DFT results

compound, space group, theory, remark, atomic volume [Å³/atom], expt.
Ni5Zn, Cmmm, DFT-r2SCAN, -, 10.8, -
Gd3Cu4Sn4, Immm, DFT-r2SCAN, -, 20.9, volume 20.82 Å³/atom (diffraction)
Y3Sc3RhPb2, P-62m, optPBE-vdW, -, 25.7, -
YHBr2, P63/mmc, rVV10, -, 22.4, -
HgZnO2, I-42d, DFT-r2SCAN, -, 14.4, -
Au4SnSb, C2/m, DFT-r2SCAN, -, 21.2, -
CaZnCdSeO6, R3, MACE-MPA-0 (machine-learned potential), "doubtful: the cells may differ in a second way, such as a distortion that only some of them made, so their differences needn't come from the stated change", 12.0, -
CoPt2Al4, R-3m, DFT-r2SCAN, -, 14.7, -
ZrCuGa5, P4/mmm, DFT-r2SCAN, -, 16.7, -
Ca2Ru2O7, Fd-3m, DFT-r2SCAN, -, 12.1, -
Ba2YGaTe5, Cmc21, r2SCAN+rVV10, -, 35.4, "volume 34.73 Å³/atom (153 K, diffraction)"
La2Ti2SiO9, C2/m, DFT-r2SCAN, -, 12.5, volume 12.42 Å³/atom (diffraction)
AgSn5, Cmmm, DFT-PBEsol, -, 24.7, -
SrAu4Al2, I4/mmm, DFT-r2SCAN, -, 19.1, -
Co5Al, P-62m, EAM (force field), -, 10.8, -
ScGa4AlSb6, P3m1, r2SCAN+rVV10+SOC, -, 29.6, -